First-principles data

[DFT-r2SCAN] SrBe3O4 [P-62c]: mean phonon frequency (Sr) = 138 cm-1, mean phonon frequency (Be) = 709 cm-1, mean phonon frequency (O) = 486 cm-1
[DFT-r2SCAN] BaAu2O4 [I41/a]: mean phonon frequency (Ba) = 102 cm-1, mean phonon frequency (Au) = 154 cm-1, mean phonon frequency (O) = 445 cm-1
[DFT-r2SCAN] carlfriesite (CaTe3O8): mean phonon frequency (Ca) = 209 cm-1, mean phonon frequency (Te) = 204 cm-1, mean phonon frequency (O) = 437 cm-1
[DFT-r2SCAN] Al2CS [I-42d, No. 122]: mean phonon frequency (Al) = 345 cm-1, mean phonon frequency (C) = 640 cm-1, mean phonon frequency (S) = 285 cm-1
[DFT-r2SCAN] TlHf2C MAX phase: mean phonon frequency (Hf) = 142 cm-1, mean phonon frequency (Tl) = 82 cm-1, mean phonon frequency (C) = 570 cm-1
[DFT-r2SCAN] AgYOTe [P4/nmm, No. 129]: mean phonon frequency (Ag) = 85 cm-1, mean phonon frequency (Y) = 163 cm-1, mean phonon frequency (O) = 394 cm-1, mean phonon frequency (Te) = 98 cm-1
[DFT-r2SCAN] francium calcium hydride FrCaH3 [Pm-3m, No. 221]: mean phonon frequency (Fr) = 49 cm-1, mean phonon frequency (Ca) = 162 cm-1, mean phonon frequency (H) = 720 cm-1
[r2SCAN+U] Mn2NbO7P [Cm, No. 8]: mean phonon frequency (Mn) = 180 cm-1, mean phonon frequency (Nb) = 276 cm-1, mean phonon frequency (P) = 633 cm-1, mean phonon frequency (O) = 467 cm-1
[r2SCAN+rVV10] rubidium gold bromide RbAuBr3 [C2/m, No. 12]: mean phonon frequency (Rb) = 54 cm-1, mean phonon frequency (Au) = 94 cm-1, mean phonon frequency (Br) = 100 cm-1
[DFT-r2SCAN] Hf-Zn compound Hf2Zn [I4/mmm, No. 139]: mean phonon frequency (Hf) = 113 cm-1, mean phonon frequency (Zn) = 139 cm-1
[DFT-r2SCAN] tetragonal CsN3: mean phonon frequency (Cs) = 55 cm-1, mean phonon frequency (N) = 595 cm-1
[DFT-r2SCAN] barium strontium indium oxide BaSr2In6O12 [P-6, No. 174]: mean phonon frequency (Ba) = 96 cm-1, mean phonon frequency (Sr) = 163 cm-1, mean phonon frequency (In) = 171 cm-1, mean phonon frequency (O) = 389 cm-1
[DFT-r2SCAN] Mg-Hf-Ni-Bi compound MgHfNi2Bi2 [I-42d, No. 122]: mean phonon frequency = 151 cm-1, Debye temperature of the mean phonon frequency = 290 K, widest phonon gap = 27 cm-1, zero point energy = 28.1 meV/atom, isochoric specific heat at 298 K = 0.193 J/(g K)
[DFT-r2SCAN] mayenite electride (Al7Ca6O16): mean phonon frequency = 407 cm-1, Debye temperature of the mean phonon frequency = 782 K, widest phonon gap = 158 cm-1, zero point energy = 75.8 meV/atom, isochoric specific heat at 298 K = 0.762 J/(g K)
[r2SCAN+U] indium chromium fluoride InCr2F6 [C2, No. 5]: mean phonon frequency (In) = 57 cm-1, mean phonon frequency (Cr) = 276 cm-1, mean phonon frequency (F) = 283 cm-1
[r2SCAN+U] GaCrSnO6 [P42nm]: mean phonon frequency (Ga) = 212 cm-1, mean phonon frequency (Cr) = 318 cm-1, mean phonon frequency (Sn) = 198 cm-1, mean phonon frequency (O) = 460 cm-1
[DFT-r2SCAN] silver tin phosphide Ag4SnP10 [R3m, No. 160]: mean phonon frequency = 240 cm-1, Debye temperature of the mean phonon frequency = 460 K, widest phonon gap = 45 cm-1, zero point energy = 44.6 meV/atom, isochoric specific heat at 298 K = 0.379 J/(g K)
[r2SCAN+rVV10] MgTe [Fm-3m]: mean phonon frequency (Mg) = 175 cm-1, mean phonon frequency (Te) = 90 cm-1
[DFT-r2SCAN] platinum silicide Pt6Si5 [P21/m, No. 11]: mean phonon frequency (Pt) = 114 cm-1, mean phonon frequency (Si) = 310 cm-1
[r2SCAN+rVV10] cubic InP [F-43m, No. 216]: mean phonon frequency (In) = 122 cm-1, mean phonon frequency (P) = 293 cm-1
[r2SCAN+U] RbCoF3 [Pm-3m]: mean phonon frequency = 217 cm-1, Debye temperature of the mean phonon frequency = 416 K, widest phonon gap = 0 cm-1, zero point energy = 40.3 meV/atom, isochoric specific heat at 298 K = 0.557 J/(g K) [lab value: Debye temperature = 397 K (295 K, from elastic constants, VRH average of room-temperature elastic constants of Rousseau et al.)]
[DFT-r2SCAN] Lu2O3 [R-3c]: mean phonon frequency (Lu) = 140 cm-1, mean phonon frequency (O) = 414 cm-1
[DFT-r2SCAN] ThRh2 [P63/mmc]: mean phonon frequency (Th) = 92 cm-1, mean phonon frequency (Rh) = 105 cm-1
[DFT-r2SCAN] potassium sodium ruthenium fluoride K2NaRuF6 [P21/c, No. 14]: mean phonon frequency (K) = 111 cm-1, mean phonon frequency (Na) = 238 cm-1, mean phonon frequency (Ru) = 250 cm-1, mean phonon frequency (F) = 270 cm-1
[DFT-r2SCAN] ZnSrSbF [P4/nmm, No. 129]: mean phonon frequency (Sr) = 115 cm-1, mean phonon frequency (Zn) = 117 cm-1, mean phonon frequency (Sb) = 111 cm-1, mean phonon frequency (F) = 231 cm-1
[r2SCAN+rVV10] sodium gold antimonide Na2AuSb [Cmcm, No. 63]: mean phonon frequency (Na) = 134 cm-1, mean phonon frequency (Au) = 68 cm-1, mean phonon frequency (Sb) = 110 cm-1
[DFT-r2SCAN] Bi2HoO4Cl [P4/mmm, No. 123]: mean phonon frequency (Ho) = 128 cm-1, mean phonon frequency (Bi) = 117 cm-1, mean phonon frequency (O) = 401 cm-1, mean phonon frequency (Cl) = 118 cm-1
[DFT-r2SCAN] Na2AlO4H4Cl [P4/nmm, No. 129]: mean phonon frequency (Na) = 171 cm-1, mean phonon frequency (Al) = 462 cm-1, mean phonon frequency (O) = 415 cm-1, mean phonon frequency (H) = 1648 cm-1, mean phonon frequency (Cl) = 129 cm-1